Simulation summary

## Mg2Ni2Ga3 (C2/m)
PBEsol+DMFT results
electronic heat capacity coefficient: 5.152 mJ/(mol K²)

## Sc4RhAg3 (P4/mmm)
PBEsol+DMFT results
electronic heat capacity coefficient: 14.688 mJ/(mol K²)

## cubic Laves phase PuPt2
r2SCAN meta-GGA results
energy above the ground-state hull: 0.0 meV atom⁻¹
cohesive energy: 5.89 eV atom⁻¹
DOS(EF): 0.90 per eV per atom
band value of the electronic specific heat coefficient: 6.33 mJ/(mol K²)
mass density: 18.43 g/cm³
spin-orbit-corrected formation energy per atom: -1.007 eV atom⁻¹
experimental value: formation enthalpy -190 kJ/mol (298 K, Knudsen effusion mass spectrometry)

## LiMoO2(PO4) (P21/c)
r2SCAN meta-GGA results
molar heat capacity at constant volume at 50 K: 20.7 J/(mol K)
molar heat capacity at constant volume at 100 K: 59.4 J/(mol K)
molar heat capacity at constant volume at 200 K: 116.1 J/(mol K)
molar heat capacity at constant volume at 298 K: 150.3 J/(mol K)
molar heat capacity at constant volume at 600 K: 196.2 J/(mol K)
molar heat capacity at constant volume at 1000 K: 213.3 J/(mol K)

## double perovskite LiLa2IrO6
r2SCAN meta-GGA results
vibrational contribution to the entropy at 50 K: 19 J/(mol K)
vibrational contribution to the entropy at 100 K: 61 J/(mol K)
vibrational contribution to the entropy at 200 K: 148 J/(mol K)
vibrational contribution to the entropy at 298 K: 221 J/(mol K)
vibrational contribution to the entropy at 600 K: 376 J/(mol K)
vibrational contribution to the entropy at 1000 K: 498 J/(mol K)

## B2 CsI
r²SCAN+rVV10 results
vibrational contribution to the entropy at 50 K: 34.8 J/(mol K)
vibrational contribution to the entropy at 100 K: 65.8 J/(mol K)
vibrational contribution to the entropy at 200 K: 99.2 J/(mol K)
vibrational contribution to the entropy at 298 K: 119.0 J/(mol K)
vibrational contribution to the entropy at 600 K: 153.8 J/(mol K)
vibrational contribution to the entropy at 1000 K: 179.2 J/(mol K)
experimental value: standard entropy 123.1 J/(mol K) (298.15 K, evaluated compilation)

## TiNbMo5 (Fmm2)
PBEsol+DMFT results
electronic heat capacity coefficient: 16.429 mJ/(mol K²)

## Li3Pd4Sb (I4/mmm)
r2SCAN meta-GGA results
energy above the ground-state hull: 7 meV atom⁻¹
cohesive energy: 3.49 eV atom⁻¹
DOS(EF): 0.28 per eV per atom
band value of the electronic specific heat coefficient: 5.20 mJ/(mol K²)
mass density: 8.19 g/cm³
spin-orbit-corrected formation energy per atom: -0.529 eV atom⁻¹

## Tm6ReO12 (R-3)
r2SCAN meta-GGA results
molar heat capacity at constant volume at 50 K: 74 J/(mol K)
molar heat capacity at constant volume at 100 K: 171 J/(mol K)
molar heat capacity at constant volume at 200 K: 304 J/(mol K)
molar heat capacity at constant volume at 298 K: 374 J/(mol K)
molar heat capacity at constant volume at 600 K: 445 J/(mol K)
molar heat capacity at constant volume at 1000 K: 462 J/(mol K)

## Ti3N2 (P-3m1)
r2SCAN meta-GGA results
energy above the ground-state hull: 86 meV atom⁻¹
cohesive energy: 6.32 eV atom⁻¹
DOS(EF): 0.67 per eV per atom
band value of the electronic specific heat coefficient: 7.85 mJ/(mol K²)
mass density: 5.06 g/cm³

## Sc6HfZr5 (C2/m)
r2SCAN meta-GGA results
energy above the ground-state hull: 99 meV atom⁻¹
cohesive energy: 4.83 eV atom⁻¹
DOS(EF): 1.53 per eV per atom
band value of the electronic specific heat coefficient: 43.2 mJ/(mol K²)
mass density: 5.29 g/cm³
spin-orbit-corrected formation energy per atom: 0.085 eV atom⁻¹

## Zn2NiTi3O9 (P-3)
harmonic phonons (r²SCAN, with PBEsol+U's Born charges) results
upper edge divided by lower edge of the lowest-frequency gap in the r2SCAN phonon spectrum (set to 1 without a gap): 1
r2SCAN zero-point vibrational energy: 68.1 meV atom⁻¹
r2SCAN vibrational entropy at 298 K: 266 J/(mol K)
Cv (r2SCAN, harmonic, T = 298 K): 285 J/(mol K)
volumetric lattice heat capacity CV/V at 298 K from r2SCAN harmonic phonons: 3.09 MJ/(m³·K)

## paraelectric SbSI (Pnma)
r²SCAN+rVV10 results
vibrational contribution to the entropy at 50 K: 25.8 J/(mol K)
vibrational contribution to the entropy at 100 K: 56.4 J/(mol K)
vibrational contribution to the entropy at 200 K: 99.0 J/(mol K)
vibrational contribution to the entropy at 298 K: 126.9 J/(mol K)
vibrational contribution to the entropy at 600 K: 177.9 J/(mol K)
vibrational contribution to the entropy at 1000 K: 215.7 J/(mol K)

## CrMn4Rh10Ga5 (R-3m)
r2SCAN meta-GGA results
energy above the ground-state hull: 0.0 meV atom⁻¹
cohesive energy: 4.91 eV atom⁻¹
DOS(EF): 0.28 per eV per atom
band value of the electronic specific heat coefficient: 13.2 mJ/(mol K²)
mass density: 10.03 g/cm³

## AlSi3C3N (Pm)
a learned potential, harmonic, at constant volume, without any electrons' part, on a structure that the potential relaxed and DFT didn't results
harmonic heat capacity at 298 K by a learned potential: 108.8 J/(mol K)

## Ti2V3Ni (R-3m)
PBEsol+DMFT results
electronic heat capacity coefficient: 16.422 mJ/(mol K²)

## Ca13Rh2 (P-1)
r2SCAN meta-GGA results
energy above the ground-state hull: 6 meV atom⁻¹
cohesive energy: 2.70 eV atom⁻¹
DOS(EF): 0.87 per eV per atom
band value of the electronic specific heat coefficient: 30.7 mJ/(mol K²)
mass density: 2.11 g/cm³

## Tl3CrSb2Te6 (C2/m)
r²SCAN+rVV10 results
energy above the ground-state hull: 14 meV atom⁻¹
cohesive energy: 2.91 eV atom⁻¹
DOS(EF): 0.03 per eV per atom
band value of the electronic specific heat coefficient: 0.8 mJ/(mol K²)
mass density: 7.33 g/cm³
spin-orbit-corrected formation energy per atom: -0.259 eV atom⁻¹

## RuZn7 (Fm-3m)
PBEsol+DMFT results
electronic heat capacity coefficient: 9.832 mJ/(mol K²)

## Co2S (Cmcm)
PBEsol+DMFT results
electronic heat capacity coefficient: 8.052 mJ/(mol K²)

## TaNb2Si6 (C222)
PBEsol+DMFT results
electronic heat capacity coefficient: 8.289 mJ/(mol K²)

## V2Fe (P-3m1), at 7.5 GPa
PBEsol+DMFT results
electronic heat capacity coefficient: 4.482 mJ/(mol K²)

## Ti4FeRu3 (Pmmm)
r2SCAN meta-GGA results
energy above the ground-state hull: 11 meV atom⁻¹
cohesive energy: 5.96 eV atom⁻¹
DOS(EF): 0.25 per eV per atom
band value of the electronic specific heat coefficient: 4.72 mJ/(mol K²)
mass density: 8.11 g/cm³

## Sr2Ni3IrSn4 (P-4m2)
r2SCAN meta-GGA results
energy above the ground-state hull: 31 meV atom⁻¹
cohesive energy: 4.20 eV atom⁻¹
DOS(EF): 0.46 per eV per atom
band value of the electronic specific heat coefficient: 10.9 mJ/(mol K²)
mass density: 8.04 g/cm³
spin-orbit-corrected formation energy per atom: -0.421 eV atom⁻¹